monoclinic Sr2NiF8 (C2/m) was studied in r2SCAN+U, where its volume per atom equals 14.5 Å³/atom. Within r2SCAN meta-GGA, Pt2ZrIn (Fm-3m) is found to have a volume per atom of 18.1 Å³/atom. triclinic HfSnWSe6 (P1) was studied in r2SCAN+rVV10, where its volume per atom equals 24.8 Å³/atom. Within r2SCAN meta-GGA, tetragonal Li2BaPu2O7 (I4/mmm) is found to have a volume per atom of 14.0 Å³/atom. tetragonal Zr2Sn (P4/nmm) was studied in r2SCAN meta-GGA, where its volume per atom equals 23.0 Å³/atom. Within r2SCAN+rVV10, triclinic NiN2O2F4 (P-1) is found to have a volume per atom of 12.1 Å³/atom. Within HSE06 hybrid DFT, RuCoPbO6 (P312) (at 4 GPa) is found to have a volume per atom of 10.7 Å³/atom. TaW2B6 (R-3m) (-1.5% uniaxial strain along [11-20]) was studied in r2SCAN meta-GGA, where its volume per atom equals 8.8 Å³/atom. hexagonal ScMn6Ga2Ge4 (P-6m2) was studied in r2SCAN meta-GGA, where its volume per atom equals 14.9 Å³/atom. Within PET-OMat-S (machine-learned potential), tetragonal Ba2MnZn2As2O2 (I4/mmm) (-0.5% biaxial strain in the (001) plane) is found to have a volume per atom of 20.1 Å³/atom. orthorhombic LaZn2Sn2 (Cmcm) was studied in r2SCAN meta-GGA, where its volume per atom equals 23.5 Å³/atom. monoclinic MoRuGe4 (Cm) was studied in HSE06 hybrid DFT, where its volume per atom equals 15.9 Å³/atom. monoclinic RbHgBrF2 (P21/m) was studied in r2SCAN+rVV10, where its volume per atom equals 24.1 Å³/atom. Within HSE06 hybrid DFT, VIrNi (P63/mmc) is found to have a volume per atom of 12.3 Å³/atom. Within r2SCAN meta-GGA, orthorhombic ordered MgS0.25Se0.5Te0.25 (C222) (P-4m2 order) is found to have a volume per atom of 26.9 Å³/atom. Within r2SCAN meta-GGA, triclinic NaAgXeO2 (P-1) is found to have a volume per atom of 23.8 Å³/atom. LuCoGe (P-62m) was studied in r2SCAN meta-GGA, where its volume per atom equals 17.0 Å³/atom. Cs5BrF4 (C2/m) was studied in r2SCAN+rVV10, where its volume per atom equals 30.1 Å³/atom. Within r2SCAN+rVV10+SOC, SrPb4Se2S3 (Immm) is found to have a volume per atom of 27.5 Å³/atom. orthorhombic Li2SnSe3 (Imm2) was studied in DFT-LDA, where its volume per atom equals 24.1 Å³/atom. Experimentally, Li2SnSe3 (Cc) has a volume of 25.08 Å³/atom (173 K, diffraction). Within HSE06 hybrid DFT, orthorhombic Ti (Ibam) is found to have a volume per atom of 17.3 Å³/atom. Experiment gives Ti (P63/mmc) a volume of 17.66 Å³/atom (diffraction). Within r2SCAN meta-GGA, MgPt5Ag2 (I4/mmm) is found to have a volume per atom of 15.7 Å³/atom. Within OFR2, cubic AlTe (Fm-3m) is found to have a volume per atom of 24.3 Å³/atom. Within r2SCAN meta-GGA, rhombohedral CsCrTe2 (R3m) (+1% biaxial strain in the (0001) plane) is found to have a volume per atom of 33.5 Å³/atom.